Simulation summary

Ti3AlC in Pm-3m by DFT-PBEsol → lattice constant a 4.140 Å, density 4.273 g/cm³, mean distance to the nearest neighbour 2.242 Å, mean distance from Al to its 12 nearest neighbours 2.927 Å [expt.: a = 4.15 Å (ordered fcc)]
hcp Au in P63/mmc by DFT-PBEsol → lattice constant a 2.877 Å, lattice constant c 4.828 Å, density 18.90 g/cm³, mean distance to the nearest neighbour 2.877 Å, shortest distance between two atoms 2.877 Å [expt.: a = 2.9, c = 4.88 Å (diffraction); Au (Fm-3m): density 19.3 g/cm³ (pure)]
ZrTi2N3 (zirconium titanium nitride) in I4/mmm, #139, vanadium incorporated on the Ti sublattice, sublattice concentration 1/10 by DFT-PBE → lattice constant a 3.105 Å, lattice constant c 13.13 Å, mean distance from the doped site to its 6 nearest neighbours 2.191 Å, change in volume per atom -0.361 %
Ba2ZrNbO6 (barium zirconium niobium oxide) in P4/mmm, #123, F incorporated on the O sublattice (next to 2 Nb), sublattice concentration 1/24 by DFT-PBE → lattice constant a 4.191 Å, lattice constant c 8.351 Å, mean distance from the doped site to its 2 nearest neighbours 2.237 Å, change in volume per atom 0.744 %
β1-AlCu3 in Fm-3m, #225, pressure: 15 GPa by DFT-r2SCAN → lattice constant a 5.626 Å, density 8.119 g/cm³, mean distance to the nearest neighbour 2.436 Å, shortest distance from Al to its first shell of neighbours 2.436 Å, longest distance from Al to its first shell of neighbours 2.436 Å, change in volume -7.867 % [expt.: AlCu3 (β1, BiF3 type, Fm-3m) at ambient pressure: a = 5.84 Å (listed for 300-600 C)]
diamond-cubic Ge in Fd-3m by DFT-PBEsol → lattice constant a 5.672 Å, density 5.288 g/cm³, mean distance to the nearest neighbour 2.456 Å, mean distance from Ge to its 4 nearest neighbours 2.456 Å [expt.: a = 5.658 Å (diamond, table headed low temperature), density 5.32 g/cm³ (diamond, 298 K)]
hcp Sc in P63/mmc, at 4.5 GPa by DFT-PBEsol → lattice constant a 3.206 Å, lattice constant c 4.958 Å, density 3.383 g/cm³, mean distance to the nearest neighbour 3.094 Å, shortest distance from Sc to its first shell of neighbours 3.094 Å, longest distance from Sc to its first shell of neighbours 3.206 Å [expt.: Sc (hexagonal, P63/mmc) at ambient pressure: a = 3.31, c = 5.28 Å; Sc (α, P63/mmc) at ambient pressure: density 2.99 g/cm³ (293 K)]
In2Ga3AlN6 (indium gallium aluminum nitride) in P3m1, #156 by DFT-PBEsol → lattice constant a 3.275 Å, lattice constant c 16.21 Å
GaAlN2 in P4/mmm, at 20 GPa by DFT-PBEsol → lattice constant a 2.860 Å, lattice constant c 4.048 Å, density 6.253 g/cm³, mean distance to the nearest neighbour 2.023 Å, shortest distance from Al to its first shell of neighbours 2.023 Å, longest distance from Al to its first shell of neighbours 2.024 Å
HfZrTi2O8 (hafnium zirconium titanium oxide) in C222, #21 by DFT-PBEsol → lattice constant a 5.491 Å, lattice constant b 10.09 Å, lattice constant c 5.492 Å, density 5.389 g/cm³, mean distance to the nearest neighbour 1.979 Å, mean distance from Ti to its 6 nearest neighbours 1.973 Å
Cs-Au compound CsAu in Pm-3m, #221 by DFT-PBEsol → lattice constant a 4.148 Å, density 7.676 g/cm³, mean distance to the nearest neighbour 3.592 Å, shortest distance from Cs to its first shell of neighbours 3.592 Å, longest distance from Cs to its first shell of neighbours 3.592 Å [expt.: a = 4.263 Å (X-ray diffraction), density 7.065 g/cm³ (CsCl type)]
K2PtBr4 (potassium platinum bromide) in P4/mmm, #123, biaxially strained by +2% in the (001) plane by DFT-r2SCAN → lattice constant a 7.555 Å, lattice constant c 4.283 Å, density 4.027 g/cm³, mean distance to the nearest neighbour 2.736 Å, shortest distance from K to its first shell of neighbours 3.430 Å, longest distance from K to its first shell of neighbours 3.430 Å [expt.: unstrained K2PtBr4 (P4/mmm): a = 7.35, c = 4.326 Å (cell quoted from ICSD 6063)]
Al3P2As in I-4m2, #119 by DFT (LDA) → lattice constant a 3.891 Å, lattice constant c 16.50 Å
SrPbBr4 (strontium lead bromide) in P4/nmm, #129 by r2SCAN+D3(BJ) → lattice constant a 5.699 Å, lattice constant c 11.80 Å, density 5.326 g/cm³, mean distance to the nearest neighbour 2.989 Å
In in Fm-3m by DFT-PBEsol → lattice constant a 4.680 Å, density 7.439 g/cm³, mean distance to the nearest neighbour 3.309 Å, mean distance from In to its 12 nearest neighbours 3.309 Å [expt.: In (distorted fcc, I4/mmm): density 7.3 g/cm³]
half-Heusler NiTiSi by DFT-PBEsol → lattice constant a 5.515 Å, density 5.331 g/cm³, mean distance to the nearest neighbour 2.388 Å, shortest distance from Ni to its first shell of neighbours 2.388 Å, longest distance from Ni to its first shell of neighbours 2.388 Å